Computed values

* HfGe2Si3N8 (R-3m), neutral N interstitial, 28-atom cell, from the pure elements: HSE06 (remark: doubtful: two programs disagree under PBEsol) E_form 3.4 eV
* Ir(111)/Ta2C(0001) interface: r²SCAN+rVV10 (remark: this method failed its lab check) W_sep 6.53 J/m², work of adhesion (capped at twice the metal surface energy) 5.81 J/m², equilibrium wetting angle θeq 0 degrees
* monoclinic Ba2In2Sn2As (C2/m): r2SCAN ΔEf -0.6 eV/atom
* CsNaThBr6 (P-31c): HSE06 calculated smallest direct band-gap energy Eg,dir 5.76 eV, calculated band gap with SOC 5.56 eV, calculated lowest direct energy gap with spin–orbit effects 5.63 eV
* monoclinic CrGaSe3 (P21/m), two-dimensional (2D) nanosheet, 2 layers: r²SCAN+rVV10 average nearest-neighbor distance ⟨dNN⟩ 2.419 Å, distance between the outermost atomic planes 17.22 Å, average layer-to-layer distance 10.02 Å
* Zr4In (Imma): r2SCAN interband contribution to ε2 at 0.5 eV 106, interband contribution to ε2 at 0.75 eV 59, interband contribution to ε2 at 1 eV 45, interband contribution to ε2 at 1.25 eV 34, interband contribution to ε2 at 1.5 eV 27, interband contribution to ε2 at 2 eV 23
* triclinic BiAlBr6 (P-1), electron transport: r²SCAN + spin-orbit coupling max. power factor/τ (T = 300 K) 6.6 ×10¹⁰ W/(m K² s), max. power factor/τ (T = 600 K) 7.6 ×10¹⁰ W/(m K² s), max. power factor/τ (T = 900 K) 6.4 ×10¹⁰ W/(m K² s)
* α′-Ag3In (Pm-3m), -1% uniaxial strain along [111]: WC (remark: doubtful: the k-mesh, or the interpolation on it, may be too coarse) lowest optical phonon frequency at Γ (imaginary shown as negative) 99.74 cm⁻¹
* trigonal Ca2CuGa6 (P-3m1): r2SCAN resistivity × MFP, worst axis 15.7 ×10⁻¹⁶ Ω m²
* tetragonal IrCo2Al(110) surface (P4/mmm), 5.5 Å film: PBEsol maximum spin magnetic moment on a single atom 0.626 μ_B
* monoclinic PdGeS2Se (C2/m), +1.5% biaxial strain in the (010) plane, other dimensions held: rev-vdW-DF2 effective mass of electrons 0.38 m_e
* Ba2RhIrSi2 (P-4m2): r²SCAN+rVV10 (remark: metallic, and in good metals electrons carry most of the heat) bulk/shear modulus ratio 1.55, longitudinal sound velocity 3.30 km s⁻¹, transverse sound velocity 1.94 km s⁻¹, average speed of sound 2.15 km s⁻¹, Debye temp. 212 K, κL,min 0.44 W m⁻¹ K⁻¹
* monoclinic Tl2CuNpCl8 (P2/m): r²SCAN+rVV10 distance to the convex hull 92 meV atom⁻¹, cohesive energy 3.49 eV/atom, mass per unit volume 4.75 g/cc, energy of formation including the spin-orbit interaction -1.437 eV/atom
* CaNi2Sn (P63/mmc): r2SCAN K0 68 GPa
* rhombohedral PbGe2As2 (R-3m): optB86b-vdW net magnetization 0.0 μ_B/atom
* amorphous Ti0.3Ga0.29Ge0.21Si0.2O1.86: r²SCAN+rVV10 (remark: a learned potential made the glass) harmonic phonon specific heat at 100 K 0.232 J g⁻¹ K⁻¹, harmonic phonon specific heat at 150 K 0.351 J g⁻¹ K⁻¹, harmonic phonon specific heat at 200 K 0.446 J g⁻¹ K⁻¹, harmonic phonon specific heat at 250 K 0.521 J g⁻¹ K⁻¹, harmonic phonon specific heat at 300 K 0.580 J g⁻¹ K⁻¹, harmonic phonon specific heat at 400 K 0.661 J g⁻¹ K⁻¹
* trigonal Mn2NiPt9 (P-3m1), +0.8% biaxial strain in the (0001) plane: HSE06 DOS near EF (about ±0.4 eV) 0.585 states/eV per atom, spin polarisation in the vicinity of the Fermi level -6.95 %, maximum spin magnetic moment on a single atom 4.370 μ_B
* amorphous SiO2, interstitial Zn, mean over sites: HSE06 (remark: this method missed its lab check; a learned potential made the glass; HSE06 spreads holes too much in silica) vertical defect level above Ev, charge state 0 to +1 2.12 eV, vertical (Franck–Condon) 0 → +1 transition level below the CBM 5.37 eV
* LiTiO2 (P-1): r²SCAN+U shifted to the HSE06 gap calculated absorption threshold measured from the band-gap energy 0.35 eV, direct absorption onset at α = 10 μm⁻¹ 2.40 eV, direct contribution to the absorption coefficient at 589 nm 5.8 per μm, ideal solar cell efficiency for a 0.5 μm thick absorber with direct absorption only 21.4 %
* Mg7Pt2Au2 (Imm2): r2SCAN hyperbolic bandwidth 0.00 eV, average interband dielectric loss factor ε″ over the 800–2500 nm band 50
* monoclinic RbPbMnCl5 (C2/c): r²SCAN+U+rVV10 distance to the convex hull 86 meV atom⁻¹, mass per unit volume 3.41 g/cc, energy of formation including the spin-orbit interaction -1.604 eV/atom
* Ba2UO2(PO4)2 (P-1), at 300 K: r2SCAN cubic anharmonic force as a percentage of the harmonic force at classical thermal displacements 14, four-phonon share of heat-carrying phonon scattering in per cent 17, percentage of lattice thermal conductivity from wave-like tunnelling 23
* hexagonal LaRu3B2 (P6/mmm): r2SCAN atomic volume 14 A^3/atom [experiment: volume 13.63 Å³/atom (diffraction)]
* cubic CdLa3O (Pm-3m), +2% uniaxial strain along [110], other dimensions held: optB88-vdW (remark: without LO-TO splitting) ω_max(Γ) 338 cm⁻¹
* tetragonal La2RuIr3P4 (P-4m2): r2SCAN real part of the dielectric function at 633 nm 7.0, imaginary permittivity ε″ at 633 nm 14
* Sn2P2S6 (P21/c): r²SCAN shifted to the HSE06 gap RI (long-wavelength limit) 2.70, electronic dielectric constant 7.27, refractive index at 589 nm 2.95, long-wavelength refractive-index anisotropy 0.130, birefringence at a wavelength of 589 nm 0.177, direct absorption onset at α = 1 μm⁻¹ 2.74 eV [experiment: Sn2P2S6 (Pc): refractive index 2.8 (single crystal, at 1313 nm)]
* monoclinic Sn3Ge2 (Cm): r2SCAN unit-cell parameter a 10.93 Å, b lattice parameter 5.446 Å, unit cell dimension c 8.419 Å, mass per unit volume 6.922 g/cc, average nearest-neighbor distance ⟨dNN⟩ 2.803 Å, conventional unit-cell parameter β 106.2 degrees
* hexagonal HfWCS (P-6m2): PET-MAD-S 1.6 (machine-learned potential) arithmetic mean of the Voigt and Reuss shear moduli 83.38 GPa, polycrystalline Young's modulus (Hill) 215.2 GPa, c11 270.7 GPa, c12 140.0 GPa, c13 114.0 GPa, c33 267.2 GPa
* orthorhombic CdInSbTe (Pmn21): r²SCAN+rVV10 elastic shear modulus 17 GPa, Young's modulus E 46 GPa
* LuTiNO2 (I212121): r2SCAN calculated bandgap energy 1.7 eV
* rhombohedral CuNiF6 (R-3): r²SCAN+U root mean square atomic displacement (Cu, ∥ c, 298 K) 0.068 Å, rms vibrational amplitude of copper in a direction perpendicular to c at 298 K 0.071 Å, root mean square atomic displacement (Ni, ∥ c, 298 K) 0.069 Å, rms vibrational amplitude of nickel in a direction perpendicular to c at 298 K 0.071 Å, root mean square atomic displacement (F, ∥ c, 298 K) 0.101 Å, rms vibrational amplitude of fluorine in a direction perpendicular to c at 298 K 0.097 Å
* orthorhombic Ni2Pd2Si (Cmmm): MVS DOS near EF (about ±0.2 eV) 0.631 states/eV per atom